Computed values

Crystal, Space group, Case, Functional, Remark, Result, expt.
NaLiS, F-43m, -, GGA-PBE, doubtful, average Grüneisen parameter at 300 K 1.666, -
CdOHF, Pmn21, -, r²SCAN, -, static ε_r 7.6, -
Pb2CsI4Cl, I4/mcm, -, r2SCAN+rVV10, -, net spin moment 0.00 μB/atom, -
TlAgS, Cmme, -, optB86b-vdW, -, crystal density 7.76 g cm⁻³, -
"GaAs with 35% AlAs, doped with 10^18.4 cm⁻³ Zn, grown at 675 °C with anion share 0.6 and 10^−1 bar of hydrogen, annealed at 400 °C", -, -, r2SCAN, "in holes, at the solubility limit", log₁₀ of the upper limit on doping in cm⁻³ 20.22, -
rock salt YS, -, -, GGA-PBEsol, -, electronic density of states near the Fermi level (within about 0.4 eV) 0.419 states/eV per atom; shear modulus (VRH average) 47.32 GPa; isotropic Young's modulus in the Voigt–Reuss–Hill (VRH) scheme 123.3 GPa; second-order elastic constant C11 265.0 GPa; second-order elastic constant C12 23.95 GPa; second-order elastic constant C44 22.29 GPa, "shear modulus = 48.88 GPa (single crystal, isotropic average of ultrasonic single-crystal elastic constants), Young's modulus = 125.5 GPa (single crystal, isotropic average of ultrasonic single-crystal elastic constants), C11 = 250 GPa, C12 = 20 GPa, C44 = 30 GPa"
S3O8, P1, "gap: HSE06, wavelength: 589, thickness: 500", r2SCAN+rVV10 with independent particles and HSE06's gap, -, high-frequency dielectric constant ε_∞ in the independent-particle approximation 2.70, -
NiAs-type SnCu, P63/mmc, -1.2% biaxial strain in the (0001) plane, r²SCAN, -, "basal-plane ρλ 8.614 10⁻¹⁶ Ω m²; ρλ figure of merit for c-axis transport 10.67 10⁻¹⁶ Ω m²; energy difference ΔE with respect to the unstrained lattice 3.446 meV per atom; average in-plane normal stress (+ tensile, − compressive) -2.357 GPa", -